Task: estimate the hybrid DFT (HSE06) result for trigonal Se in P3_121.
Answer: computed lowest direct band-gap energy E_dir 1.179 eV
Experimentally, it has a smallest direct gap of 1.95 eV (at an unstated temperature).